Computed values

| Compound | Space group | Case | Theory | Remark | Result | measured |
|---|---|---|---|---|---|---|
| Zr₆VZn₅ | No. 65 | - | r²SCAN | - | Zr 4d orbital occupancy per atom 3.5; barycentre of the filled part of the Zr 4d band referenced to the Fermi energy -1.65 eV; V 3d orbital occupancy per atom 3.8; barycentre of the filled part of the V 3d band referenced to the Fermi energy -1.69 eV; Zn 3d orbital occupancy per atom 9.9; barycentre of the filled part of the Zn 3d band referenced to the Fermi energy -7.19 eV | - |
| AuSnTe₃ | No. 2 | - | r²SCAN+rVV10 | - | optical absorption per unit volume of a small spherical particle in water between 400 and 700 nm 12 μm²/μm³; optical absorption per unit volume of a small spherical particle in water between 700 and 1350 nm 4.1 μm²/μm³ | - |
| R-3m Bi(0001) on P63/mmc WSe2(0001) | - | - | r²SCAN+rVV10 | - | closest atomic contact across the interface 3.52 Å; interface dipole potential -0.13 eV | - |
| LaMgGaGe₂ | No. 156 | - | r²SCAN | - | solar absorptance of an opaque sample 49 %; T_lum (film thickness 10 nm) 22 %; hyperbolic window width 0.00 eV; mean imaginary part of the interband dielectric function from 800 to 2500 nm 19 | - |
| Na₂CuFeO₄ | No. 10 | - | r²SCAN+U | - | dNN(Cu–O) 2.03 Å; dNN(Fe–O) 2.05 Å; dNN(Na–O) 2.33 Å | - |
| KSb | No. 14 | vacancy on the Sb sublattice (V(Sb)), reduced coordinates (0.32, 0.6, 0.29), position 4e | r²SCAN+rVV10 with HSE06 band edges | further charges may be stable | FWHM at 300 K of the luminescence from hole capture by a centre of charge -1 0.24 eV | - |
| B2CSe | I-42d | on the lattice of B2CS | HSE | - | mean nearest-neighbour distance 1.705 Å; mean bond length between the Se site and its 4 nearest neighbours 1.997 Å | - |
| fluorite-type ScH2 | Fm-3m | - | r²SCAN | - | Drude plasma energy 4.8 eV; rms Fermi velocity √⟨v_F²⟩ 0.60 ×10⁶ m/s; total density of states at EF (spin up + spin down) 0.22 per eV per atom; λe-ph 0.31; transport electron-phonon coupling constant 0.40; λtr-weighted median phonon energy 30 meV | - |
| rhombohedral alite (Ca₃SiO₅) | - | native O interstitial (Oᵢ) | DD-RSH-CAM | further charges may be stable; The perfect crystal gains by a distortion that a defect or a carrier set off in another calculation, so it is probably unstable at 0 K, and these numbers are for the undistorted form | (0/2−) level relative to the valence band maximum 3.64 eV; (0/2−) level's depth below the conduction band minimum 3.02 eV | - |
| La₂MgCSb | No. 123 | - | r²SCAN | - | mean Bader atomic volume of lanthanum 23.7 Å3; mean Bader atomic volume of magnesium 8.6 Å3; mean Bader atomic volume of carbon 23.1 Å3; mean Bader atomic volume of antimony 45.2 Å3 | - |
| 4H-BaMnO3 | P63/mmc | - | r²SCAN+U | - | mean atomic volume 13 Å³/atom | BaMnO3 (R-3m): volume = 12.93 Å³/atom (diffraction) |
| Ga₂AlIn₂Sb₅ | No. 160 | - | r²SCAN | - | wavenumber of the lowest-lying optical phonon at the Brillouin zone centre (negative if imaginary) 29.57 cm-1 | - |